First-principles data

formula	symmetry	functional	enthalpy of fusion from a DFT-corrected potential [kJ/mol]	relative volume change upon melting from a DFT-corrected interatomic potential [%]	melting temperature [K]	observed
rhombohedral Zn17Th2	No. 166	PET-MAD corrected by r2SCAN, by thermodynamic integration	336	9.2	1238	melting point 1288 K (thermal analysis in sealed Ta crucibles)
Y3Os	Pnma	PET-MAD corrected by r2SCAN, by thermodynamic integration	56.4	2.7	1457	-
orthorhombic lanthanum indate (LaInO3)	-	PET-MAD corrected by r2SCAN, by thermodynamic integration	88.5	9.7	1867	melting point 2150 K (roughly)